{"compound": "BaPd2Sn", "space_group": "P63/mmc", "method": "DFT (PBEsol)", "electrical resistivity at 300 K [μΩ cm]": 16.3}
{"compound": "B32 lithium aluminide", "system": "ε_biax = +1% in the (001) plane", "observed": "unstrained LiAl (Fd-3m): resistivity = 27 μΩ cm (295 K)", "method": "DFT (PBEsol)", "remark": "doubtful", "electrical resistivity at 300 K [μΩ cm]": 32.7}